Q: What does DFT (LDA) give for gamma′-Ni3Al [Pm-3m]?
A: The density of states within about 0.4 eV of the Fermi level is 1.048 states/eV per atom, the spin polarisation near the Fermi level is -15.94 % and the largest spin moment on one atom is 0.187 μB.
Experimentally, it has an ordered moment of 0.075 μB (cubic Cu3Au type (L1_2), for Ni, magnetisation).

Q: What does DFT (LDA) give for CrGaInO6Sc [R3]?
A: The largest spin moment on one atom is 2.769 μB.

Q: What does r2SCAN+rVV10 give for Cu2K2PuTe4 [C2/m]?
A: The states at Fermi level with spin-orbit coupling is 0.54 per eV per atom.

Q: What does DFT (r2SCAN) give for Sc4Sb2N [I4/mmm]?
A: The interband ε2 (3 eV) is 10 and the interband ε2 (5 eV) is 9.1.

Task: estimate the r2SCAN+rVV10 shifted to the HSE06 gap result for Sr4PbTe5 [I4/mmm].
Answer: calculated onset above band gap 0.00 eV, onset of direct absorption at 10 per μm 2.19 eV, direct absorption at 589 nm 4.5 per μm and efficiency of an ideal solar cell 0.5 μm thick by direct absorption 24.8 %

Task: estimate the r2SCAN+U+rVV10 result for Ba4YZnRuMoO12 [Pmmn].
Answer: bulk modulus 147 GPa

Task: estimate the r2SCAN+U result for Ac4Cr3MgO12 [P-1].
Answer: energy above hull 3 meV/atom, density 8.64 g/cm³ and formation energy with spin-orbit coupling -3.203 eV/atom

Q: What does vdW-DF-cx give for NS3Sn [R-3] ([11-20] axis strained uniaxially by -3.6%)?
A: The density of states within about 0.2 eV of the Fermi level is 0.230 states/eV per atom.

Task: estimate the r2SCAN+rVV10 result for Ca6SbAs2I3 [C2/m].
Answer: volume 32 Å³/atom

Task: estimate the r2SCAN+rVV10 result for Rb5TlS4 [Pmmn].
Answer: field gradient Vzz (Tl) 4.06 ×10²¹ V/m² and field gradient's asymmetry (Tl) 0.59

Q: What does DFT (r2SCAN) give for In2Mg4PtRh [P-6m2]?
A: The states at the Fermi level per eV per atom of its element (Rh 4d) is 0.53, the states at the Fermi level per eV per atom of its element (Pt 5d) is 0.21, the states at the Fermi level per eV per atom of its element (In 5s) is 0.069 and the states at the Fermi level per eV per atom of its element (In 5p) is 0.78.

Task: estimate the rVV10 result for C5Sb4 [R3c].
Answer: volume 18 Å³/atom

Task: estimate the the study of doping limits (r2SCAN, against HSE06's band edges) result for Zn2ZrTiN4 [Pc].
Answer: p-type doping limit above the valence-band top 1.19 eV, n-type doping limit below the conduction-band bottom 0.94 eV and lower doping limit 0.94 eV

Q: What does hybrid DFT (HSE06) give for BaHf3O24V8 [P-1]?
A: The density is 4.72 g/cm³ and the energy above competing phases is 51 meV/atom.

Task: estimate the hybrid DFT (HSE06) result for InMo3 [Pm-3n].
Answer: bulk modulus 235 GPa

Task: estimate the r2SCAN+rVV10 result for SbSe6Sn2 [C2/m].
Answer: absorption of a small sphere in water (400 to 700 nm) 4.5 μm²/μm³ and absorption of a small sphere in water (700 to 1350 nm) 4.6 μm²/μm³